Compound & Space group & Case & lab value & Theory & Remark & Result \\
\hline
Ca3S2Te & P-3m1 & under biaxial strain of -1.5% in the (0001) plane & - & DD-r²SCANH & - & theoretical lowest direct band-gap energy E_dir 3.307 eV \\
HfTi7O16 (hafnium titanium oxide) & P1 & +2% strain along [001], no Poisson relaxation & - & HSEsol & - & theoretical lowest direct band-gap energy E_dir 3.867 eV \\
NaAgBaFeV2O8 & P3m1 & - & - & DFT-PBEsol & doubtful: a missing or small moment may come from starting with too little spin, or none & theoretical lowest direct band-gap energy E_dir 0.912 eV \\
Al2BNP2 & Cm & - & - & r²SCAN+D4 & - & theoretical lowest direct band-gap energy E_dir 0.698 eV \\
orthorhombic perovskite InYO3 & - & under biaxial strain of +1.6% in the (010) plane & - & DFT (LDA) & - & theoretical lowest direct band-gap energy E_dir 2.566 eV \\
Sr2HfO4 (strontium hafnium oxide) & Pbam & under biaxial strain of -1.5% in the (001) plane & - & DFT-HSE06 & - & theoretical lowest direct band-gap energy E_dir 5.021 eV; elastic strain energy 5.327 meV atom⁻¹; ⟨σ∥⟩ (tension positive) -3.903 GPa \\
Al7P6As & R3m & - & - & DFT-HSE06 & - & theoretical lowest direct band-gap energy E_dir 3.044 eV \\
SnHf4S7Se3 & P3m1 & - & - & GW (G0W0@PBEsol) & - & theoretical lowest direct band-gap energy E_dir 2.030 eV \\
ZnMg3CdS2Te3 & Cm & under biaxial strain of -0.8% in the (001) plane & - & DFT-HSE06 & - & theoretical lowest direct band-gap energy E_dir 2.199 eV \\
BeAs2 (beryllium arsenide) & C2/c & P = 16 GPa & - & revPBE0 & - & theoretical lowest direct band-gap energy E_dir 1.737 eV \\
Li3AsSe3S & Cm & keeping the Li3SbSe3S lattice & - & GW (G0W0@HSE06) & - & theoretical lowest direct band-gap energy E_dir 3.463 eV \\
Cu2ZnTiS4 (copper zinc titanium sulfide) & I-42m & - & - & DD-RSH-CAM+SOC & - & theoretical lowest direct band-gap energy E_dir 2.307 eV \\
Sr2ZnTe2F2 & P-4m2 & - & - & GW (G0W0@r²SCAN) & - & theoretical lowest direct band-gap energy E_dir 3.278 eV \\
AlB2P2As & Imm2 & (100)-plane biaxial strain: +1%, cell clamped out of plane & - & LC-ωPBE & - & theoretical lowest direct band-gap energy E_dir 6.051 eV \\
MgCdZn3Se5 (magnesium cadmium zinc selenide) & R3m & keeping the MgCdZn3S5 lattice & - & DD-RSH-CAM & - & theoretical lowest direct band-gap energy E_dir 3.131 eV \\
CdZnSe2 & P63mc & on the lattice of HgZnSe2 & unstrained CdZnSe2 (alloy, F-43m): band gap = 2.1 eV (experimental value quoted from Adachi's 2009 compilation) & HISS & - & theoretical lowest direct band-gap energy E_dir 2.066 eV \\
Pb2Zn3S3Se2 & R3m & - & - & DFT-PBEsol & - & theoretical lowest direct band-gap energy E_dir 0.956 eV \\
Sn2Zn2As3Sb & C2 & under biaxial strain of -1.6% in the (001) plane & - & HISS & - & theoretical lowest direct band-gap energy E_dir 0.926 eV; elastic strain energy 5.052 meV atom⁻¹; ⟨σ∥⟩ (tension positive) -1.935 GPa \\
CaYCuTe3 (calcium yttrium copper telluride) & P21/m & (010) face, 8.4 Å thick & - & HSE12s & - & theoretical lowest direct band-gap energy E_dir 2.107 eV \\
NaAlSe2 & I-42d & - & - & DFT-HSE06 & - & theoretical lowest direct band-gap energy E_dir 3.717 eV; direction-averaged hole mass mh (harmonic mean) 0.619 m₀ \\
In5As2Sb3 & I-4m2 & - & InAs0.4Sb0.6 (alloy, F-43m): optical gap = 0.1 eV (298 K, approximate composition of gap minimum; may be raised by Moss-Burstein shift, optical absorption) & HISS+SOC & - & theoretical lowest direct band-gap energy E_dir 0.217 eV \\
CSe2 & Cmce & - & - & DFT (LDA) & - & theoretical lowest direct band-gap energy E_dir 1.994 eV \\
Na2InBiCl6 & R3 & on the lattice of Na2InBiBr6 & - & M05 & - & theoretical lowest direct band-gap energy E_dir 4.936 eV \\
Zn2AuGaSe4 (zinc gold gallium selenide) & I-42m & - & - & DFT-HSE06 & - & theoretical lowest direct band-gap energy E_dir 1.327 eV \\
Zn3Cd4S5Te2 & R3m & (0001)-plane biaxial strain: +1%, cell clamped out of plane & - & HISS & - & theoretical lowest direct band-gap energy E_dir 0.868 eV; elastic strain energy 1.939 meV atom⁻¹; ⟨σ∥⟩ (tension positive) 1.231 GPa \\
Cu2O3 (copper oxide) & Fdd2 & (010) face, 5.9 Å thick & - & DFT-HSE06 & - & theoretical lowest direct band-gap energy E_dir 1.619 eV \\
BAl2As2Sb & Pm & - & - & DFT-PBEsol & - & theoretical lowest direct band-gap energy E_dir 0.920 eV \\
Al2Ga3P4Sb & Imm2 & - & - & MVS & - & theoretical lowest direct band-gap energy E_dir 1.454 eV \\
AsNO & Cc & - & - & DFT-HSE06 & - & theoretical lowest direct band-gap energy E_dir 4.843 eV; Hill-averaged shear modulus GH 30.77 GPa; Hill-averaged Young's modulus 74.90 GPa; ν (Hill average) 0.217; longitudinal sound speed in the polycrystalline material 4.723 km/s; polycrystalline transverse sound velocity 2.840 km/s \\
C6H4BrNO3 & P21/c & at 2 GPa & - & HSE06+D3 & - & theoretical lowest direct band-gap energy E_dir 2.208 eV; direction-averaged hole mass mh (harmonic mean) 1.236 m₀ \\
C20H18 & C2 & under biaxial strain of +3.6% in the (001) plane & - & B1WC & - & theoretical lowest direct band-gap energy E_dir 4.252 eV \\
K2AcLaSe4 (potassium actinium lanthanum selenide) & P2/m & - & - & DFT-HSE06 & - & theoretical lowest direct band-gap energy E_dir 3.172 eV \\